compound, symmetry, system, method, remark, result, observed
nevskite (BiSe), P-3m1, -, r2SCAN+rVV10, -, percent a-axis strain at 1% volumetric strain 0.13; percent c-axis strain at 1% volumetric strain 0.74, -
monoclinic Ge1 O6 Se2, P2₁/c, -, r²SCAN, -, energy above the convex hull 0.0 meV/atom; cohesion energy 4.01 eV/atom; crystallographic density Dx 4.26 g/cm³, "density = 4.336 g/cm³ (α, monoclinic, single crystal, X-ray density from lattice parameters)"
AlW2C2, Immm, -, HSE, -, volume 11.4 Å³ per atom, -
silicon-III, -, at p = 2 GPa, rSCAN, -, volume 18.0 Å³ per atom, Si (Ia-3) at ambient pressure: volume = 18.26 Å³/atom (diffraction)
amorphous Ta56Ti36Nb8 oxide, -, -, r2SCAN with HSE06's shift, a learned potential made the glass, computed E_Tauc 4.267 eV; n(633 nm) 2.211, -
D022 tantalum trialuminide, -, -, r²SCAN, -, ρ (I ∥ a) at 300 K 24 uOhm cm; resistivity ρc at T = 300 K 26 uOhm cm, resistivity = 141.9 μΩ cm
YHfSbO6, P-31c, holes, r2SCAN + spin-orbit coupling, "The holes are so heavy that they may hop rather than move in bands, which the calculation assumes", thermoelectric power at 600 K and a carrier density of 1e+18 cm⁻³ 872 μV K⁻¹; thermoelectric power at 600 K and a carrier density of 1e+19 cm⁻³ 674 μV K⁻¹; thermoelectric power at 600 K and a carrier density of 1e+20 cm⁻³ 475 μV K⁻¹; thermoelectric power at 600 K and a carrier density of 1e+21 cm⁻³ 276 μV K⁻¹, -
AlCrGeO6, P42nm, -, r2SCAN+U, -, partial DOS of Al 3p states at EF per eV and Al atom 0.009; partial DOS of Cr 3d states at EF per eV and Cr atom 0.28; partial DOS of Ge 4s states at EF per eV and Ge atom 0.001; partial DOS of Ge 4p states at EF per eV and Ge atom 0.008; partial DOS of O 2p states at EF per eV and O atom 0.070, -
BeHgGe2P4, Aem2, -, PET-MAD-S 1.6 (machine-learned potential), -, bulk modulus B 76 GPa, -
trigonal In1 Li1 Mo3 O8, P3m1, temperature: 600 K, r2SCAN+U, -, cubic-to-harmonic force ratio in percent at classical thermal displacements 18; 4ph percentage of the scattering rate of heat-carrying modes 5; percentage contribution of tunneling to thermal conductivity 6, -
rhombohedral In2 Pt7 Sr3, R3̄m, -, r²SCAN, -, bare intraband plasma frequency ħω_p 3.30 eV; lowest bare plasma energy over all polarisations 2.92 eV; energy of the lowest plasmon mode 11.46 eV; plasmonic quality factor −ε1/ε2 at 633 nm 0.30; fraction of incident sunlight absorbed by an opaque specimen 38 %; daylight transmittance of a 10 nm film 25 %, -
amorphous Hf₀.₈Al₀.₂O₀.₇₉₇N₀.₇₃₅, -, -, r2SCAN+rVV10, a learned potential made the glass; this method failed its lab check; its conductivities tend to be low, Allen-Feldman thermal conductivity at 100 K 0.375 W m⁻¹ K⁻¹; Allen-Feldman thermal conductivity at 150 K 0.515 W m⁻¹ K⁻¹; Allen-Feldman thermal conductivity at 200 K 0.629 W m⁻¹ K⁻¹; Allen-Feldman thermal conductivity at 250 K 0.717 W m⁻¹ K⁻¹; Allen-Feldman thermal conductivity at 400 K 0.866 W m⁻¹ K⁻¹; Allen-Feldman thermal conductivity at 500 K 0.914 W m⁻¹ K⁻¹, -